{"compound": "Ca3Cu2Si4O14", "space_group": "C2/c", "method": "r²SCAN", "average volume per atom [Å3/atom]": 11.7}
{"compound": "CoNiAs", "space_group": "P4/nmm", "method": "r²SCAN", "E_f [eV per atom]": -0.14}
{"compound": "ZnTe", "space_group": "R3m", "measured": "ZnTe (F-43m): volume 28.22 Å³/atom (diffraction)", "method": "LDA", "average volume per atom [Å3/atom]": 27.0}
{"compound": "Mg12ZnGa3", "space_group": "P4/mmm", "method": "r²SCAN", "N(EF) [per eV per atom]": 0.34}
{"compound": "Cu2PtSe4", "space_group": "#74", "method": "r²SCAN", "⟨q_Bader⟩(Cu) [e]": 0.51, "⟨q_Bader⟩(Pt) [e]": 0.21, "⟨q_Bader⟩(Se) [e]": -0.31}
{"compound": "hexagonal InGaO3", "space_group": "P63/mmc", "method": "r2SCANh", "εs": 11.4}
{"compound": "Hf2GaSb3", "space_group": "#115", "method": "r²SCAN", "plasma frequency along the a axis [eV]": 4.8, "Drude plasma energy ħω_p in the c direction [eV]": 2.1}
{"compound": "ordered Mg0.5Hg0.5S", "space_group": "#8", "method": "r²SCAN", "conduction-band effective mass [m₀]": 0.19}